DFT results

Calculations on CuMg2O2Cl2 (I4/mmm) with r2SCAN+rVV10 yield a volume of 15.0 Å³/atom.
With r²SCAN, we obtain for trigonal LiRhSe2 (#164) a density of 6.16 g/cm³, an energy above competing phases of -11 meV/atom and a cohesive energy of 3.89 eV/atom.
Calculations on rhombohedral Li8GeO6 (#148) with r²SCAN yield a formation energy of -2.02 eV/atom.
Calculations on rhombohedral PbCd2Br6 (#166) with r2SCAN+rVV10 yield a formation energy of -1.02 eV/atom.
Experimentally, CaTa2O6 (Pnma) has a volume of 12.41 Å³/atom (diffraction). With r²SCAN, we obtain for aeschynite-type CaTa2O6 a volume of 12.4 Å³/atom.
Calculations on tetragonal UCo2P2 (#139) (substrate: Si(001)) with r²SCAN yield a strain at the best simple match to Si(001) of 0.2 %, a strain at the best match to Si(001) that keeps its symmetry of 0.2 %, a strain at the best simple match to Si(001) that keeps its symmetry of 0.2 % and a smallest cell that fits Si(001) within 2% of 15 Å².
With r²SCAN, we obtain for monoclinic Li4SrGe2O7 (#9) a hydrostatic piezoelectric coefficient of 1.2 pC/N, a largest piezoelectric shear coefficient of 21.7 pC/N and a largest coupling of a shear thickness vibration of 11.6 %.
Calculations on Os2AlSi (P4/mmm) with time-dependent r2SCAN yield a main peak of electron energy loss by TDDFT of 25.3 eV.